Simulation summary

We ran r²SCAN on orthorhombic Gd4GeO8 [Pnma, orthorhombic] (remark: without LO-TO splitting) and found that its highest zone-center phonon is 769 cm⁻¹.
When tetragonal Pd2PtAl [P4/mmm, tetragonal] is calculated with PET-OMAD-S (machine-learned potential) (remark: without LO-TO splitting), the highest zone-center phonon is 335 cm⁻¹.
When orthorhombic SrLaAuSe2S [Cmcm, orthorhombic] is calculated with r2SCAN+rVV10 (remark: without LO-TO splitting), the highest zone-center phonon is 246 cm⁻¹.
When LaLuScMg3 [I4/mmm] is calculated with r²SCAN (remark: without LO-TO splitting), the highest zone-center phonon is 239 cm⁻¹.
When 3R-MoS2 [R3m] (+2% uniaxial strain along [1-100], other dimensions held) is calculated with HSE06+D3 (remark: without LO-TO splitting), the highest zone-center phonon is 490 cm⁻¹. Experimentally, unstrained MoS2 (P63/mmc) has a highest zone-centre phonon of 470 cm⁻¹ (300 K, infrared reflectivity).
We ran PBEsol on cubic HfMnRhGe [F-43m, cubic] (remark: without LO-TO splitting) and found that its highest zone-center phonon is 242 cm⁻¹.
We ran PBEsol+U on MnZrF6 [R-3] (remark: relaxed again into space group Fm-3m, with a volume 22% larger than its try's; without LO-TO splitting) and found that its highest zone-center phonon is 634 cm⁻¹.
We ran r2SCAN+rVV10 on monoclinic BaAg2GeSeS3 [Cm, monoclinic] (remark: has imaginary modes; without LO-TO splitting) and found that its highest zone-center phonon is 391 cm⁻¹.
We ran r2SCAN+rVV10 on ScCl3 [R-3] (remark: without LO-TO splitting) and found that its highest zone-center phonon is 358 cm⁻¹.
We ran PET-MAD-S 1.6 (machine-learned potential) on trigonal Pb5SnTe6 [P-3m1, trigonal] (remark: without LO-TO splitting) and found that its highest zone-center phonon is 129 cm⁻¹.
We ran r2SCAN+rVV10 on monoclinic In3SiF7 [Cm, monoclinic] (remark: has imaginary modes; without LO-TO splitting) and found that its highest zone-center phonon is 708 cm⁻¹.
When monoclinic LiTaO3 [C2/m, monoclinic] is calculated with PBEsol (remark: without LO-TO splitting), the highest zone-center phonon is 888 cm⁻¹.
When orthorhombic SiGe [Pmma, orthorhombic] is calculated with PBEsol (remark: without LO-TO splitting), the highest zone-center phonon is 480 cm⁻¹. In experiments on Si0.5Ge0.5 (diamond-type random alloy, Fd-3m), the highest zone-centre phonon is 490 cm⁻¹ (film, 300 K, Raman scattering).
We ran HSE06 on tetragonal CuAgIn4 [P4/mmm, tetragonal] (lattice fixed to that of AuAgIn4) (remark: without LO-TO splitting) and found that its highest zone-center phonon is 139 cm⁻¹.
When monoclinic C28H16N2 [C2/c, monoclinic] (at p = 3 GPa) is calculated with PET-MAD-S 1.6+D3(BJ) (machine-learned potential) (remark: without LO-TO splitting), the highest zone-center phonon is 3239 cm⁻¹.
When Ca2LaC2 [R-3m] is calculated with rVV10 (remark: without LO-TO splitting), the highest zone-center phonon is 372 cm⁻¹.
We ran r²SCAN on orthorhombic ZrAu3 [Pmmn, orthorhombic] (remark: without LO-TO splitting) and found that its highest zone-center phonon is 177 cm⁻¹.
We ran HSEsol on tetragonal NbAu4 [I4/m, tetragonal] (remark: without LO-TO splitting) and found that its highest zone-center phonon is 172 cm⁻¹.
When trigonal V2Fe [P-3m1, trigonal] (at p = 7.5 GPa) is calculated with MACE-MPA-0 (machine-learned potential) (remark: without LO-TO splitting), the highest zone-center phonon is 305 cm⁻¹.
When orthorhombic NiO2F [C2221, orthorhombic] is calculated with PBEsol (remark: without LO-TO splitting), the highest zone-center phonon is 1076 cm⁻¹.
When rhombohedral CuHfO3 [R-3, rhombohedral] is calculated with MACE-MPA-0 (machine-learned potential) (remark: without LO-TO splitting), the highest zone-center phonon is 590 cm⁻¹.
When rhombohedral B4PAsSb2 [R3m, rhombohedral] (-1% axial strain in the [11-20] direction) is calculated with PET-OMAD-S+D3(BJ) (machine-learned potential) (remark: without LO-TO splitting), the highest zone-center phonon is 778 cm⁻¹.
We ran r2SCAN+rVV10 on monoclinic Ba3Sc2Bi4 [C2/m, monoclinic] (remark: without LO-TO splitting) and found that its highest zone-center phonon is 235 cm⁻¹.
We ran PET-MAD-S 1.6 (machine-learned potential) on trigonal Na2HfF6 [P-31m, trigonal] (remark: without LO-TO splitting) and found that its highest zone-center phonon is 578 cm⁻¹.
We ran r²SCAN on trigonal Pb2SrS3 [P-3m1, trigonal] (remark: without LO-TO splitting) and found that its highest zone-center phonon is 248 cm⁻¹.
When ZrSnO4 [I-4m2] (+2.4% biaxial strain in the (001) plane, other dimensions held) is calculated with PBEsol (remark: without LO-TO splitting), the highest zone-center phonon is 620 cm⁻¹.
When rhombohedral NiSc2TiO6 [R3, rhombohedral] is calculated with r2SCAN+U (remark: without LO-TO splitting), the highest zone-center phonon is 688 cm⁻¹.
When triclinic Lu3Y13O24 [P1, triclinic] is calculated with r²SCAN (remark: without LO-TO splitting), the highest zone-center phonon is 600 cm⁻¹.
When half-Heusler MnPtSn [F-43m, cubic] is calculated with r²SCAN (remark: without LO-TO splitting), the highest zone-center phonon is 177 cm⁻¹.
When omega-Nb is calculated with PET-OMAD-S (machine-learned potential) (remark: without LO-TO splitting), the highest zone-center phonon is 174 cm⁻¹.
We ran PBEsol on hexagonal MgZnAl [P-62m, hexagonal] (remark: without LO-TO splitting) and found that its highest zone-center phonon is 297 cm⁻¹.
We ran GFN1-xTB (tight binding) on hexagonal WMoS4 [P-6m2, hexagonal] (remark: doubtful: it relaxed to a cell whose proportions differ from the given one's by over 8%; without LO-TO splitting) and found that its highest zone-center phonon is 445 cm⁻¹.